1. LiSrP (space group P-6m2), +2.4% biaxial strain in the (11-20) plane, other dimensions held: CHGNet 0.3.0 (machine-learned potential) (remark: without LO-TO splitting) highest zone-center phonon frequency 360 cm-1
2. SrSiV2O8 (space group P-3): GGA-PBEsol (remark: without LO-TO splitting) highest zone-center phonon frequency 1013 cm-1
3. Nb3Se2 (space group I4/mmm): rVV10 (remark: without LO-TO splitting) highest zone-center phonon frequency 273 cm-1
4. HfSeH2 (space group Pmn21), +2% uniaxial strain along [100]: PET-OMAD-S (machine-learned potential) (remark: without LO-TO splitting) highest zone-center phonon frequency 1360 cm-1
5. ZrNi5 (space group Cmmm): PET-OMAD-S (machine-learned potential) (remark: without LO-TO splitting) highest zone-center phonon frequency 264 cm-1
6. InGa4As2Sb3 (space group R3m): PET-OMat-S (machine-learned potential) (remark: without LO-TO splitting) highest zone-center phonon frequency 240 cm-1
7. monoclinic scandia: GGA-PBEsol (remark: without LO-TO splitting) highest zone-center phonon frequency 672 cm-1; vs measured: Sc2O3 (Ia-3): highest zone-centre phonon 669 cm⁻¹ (powder, Raman)
8. copper scandium oxide (CuScO2) (space group Pna21): MACE-MPA-0 (machine-learned potential) (remark: without LO-TO splitting) highest zone-center phonon frequency 598 cm-1
9. Zr6Ga2Al (space group P-62m): PET-OMAD-S (machine-learned potential) (remark: without LO-TO splitting) highest zone-center phonon frequency 368 cm-1
10. Cs2AgSnBr5Cl (space group I4mm): PET-OMAD-S (machine-learned potential) (remark: without LO-TO splitting) highest zone-center phonon frequency 206 cm-1
11. MgCdZn4O6 (space group Pmm2): r²SCAN (remark: without LO-TO splitting) highest zone-center phonon frequency 612 cm-1
12. monoclinic Li2SnO3 (space group C2/c): r²SCAN (remark: without LO-TO splitting) highest zone-center phonon frequency 645 cm-1
13. LiCdP (space group R-3m): PET-OMAD-S+D3(BJ) (machine-learned potential) (remark: without LO-TO splitting) highest zone-center phonon frequency 391 cm-1
14. Hf4IrAu (space group P4/mmm), +3% uniaxial strain along [001], other dimensions held: PET-OMat-S (machine-learned potential) (remark: without LO-TO splitting) highest zone-center phonon frequency 161 cm-1
15. cubic sodium sulphide: DFT-LDA (remark: without LO-TO splitting) highest zone-center phonon frequency 221 cm-1
16. U2Ni3Al (space group P63/mmc): r²SCAN (remark: doubtful; without LO-TO splitting) highest zone-center phonon frequency 362 cm-1
17. Y2CuGa3 (space group Cm): GGA-PBEsol (remark: without LO-TO splitting) highest zone-center phonon frequency 225 cm-1
18. Ti4CoBi2 (space group I4/mcm): r²SCAN (remark: without LO-TO splitting) highest zone-center phonon frequency 346 cm-1
19. LiNb3O8 (space group Cm): r²SCAN (remark: without LO-TO splitting) highest zone-center phonon frequency 963 cm-1
20. InGa2P3 (space group C2221): r²SCAN (remark: without LO-TO splitting) highest zone-center phonon frequency 379 cm-1
21. TiSi3C4 (space group Pmm2), +1% biaxial strain in the (001) plane: r²SCAN (remark: without LO-TO splitting) highest zone-center phonon frequency 839 cm-1
22. CaCdAl8O14 (space group C2), +0.75% uniaxial strain along [010]: GGA-PBEsol (remark: without LO-TO splitting) highest zone-center phonon frequency 902 cm-1
23. CuCNS (space group P63mc), -2.4% uniaxial strain along [1-100]: GGA-PBEsol (remark: without LO-TO splitting) highest zone-center phonon frequency 2197 cm-1; vs measured: unstrained CuCNS (3-layer polytype, R3m): highest zone-centre phonon 2173 cm⁻¹ (powder, Raman)
24. Sc2PbHfO6 (space group R3): r²SCAN (remark: without LO-TO splitting) highest zone-center phonon frequency 670 cm-1
25. CaInGeH (space group P3m1): vdW-DF3-opt2 (remark: without LO-TO splitting) highest zone-center phonon frequency 1129 cm-1
26. Co4Ni (space group Immm): GGA-PBEsol (remark: without LO-TO splitting) highest zone-center phonon frequency 260 cm-1
27. ilmenite-type calcium tin oxide, -1% uniaxial strain along [11-20]: GGA-PBEsol (remark: without LO-TO splitting) highest zone-center phonon frequency 604 cm-1
28. SrTiSi2O7 (space group Cmcm): GGA-PBEsol (remark: without LO-TO splitting) highest zone-center phonon frequency 1225 cm-1
29. LiCo2Si (space group Fm-3m): GGA-PBEsol (remark: without LO-TO splitting) highest zone-center phonon frequency 554 cm-1
30. ZrNb2W3 (space group P4/mmm), on the lattice of MoNb2W3: GGA-PBEsol (remark: without LO-TO splitting) highest zone-center phonon frequency 263 cm-1
31. InGa3P4 (space group P3m1), -2.4% biaxial strain in the (10-10) plane: r²SCAN (remark: without LO-TO splitting) highest zone-center phonon frequency 404 cm-1
32. lead(II) telluride (PbTe) (space group P63/mmc): HSE (remark: without LO-TO splitting) highest zone-center phonon frequency 108 cm-1; vs measured: PbTe (Fm-3m): highest zone-centre phonon 31.69 cm⁻¹ (300 K, zone-centre TO phonon)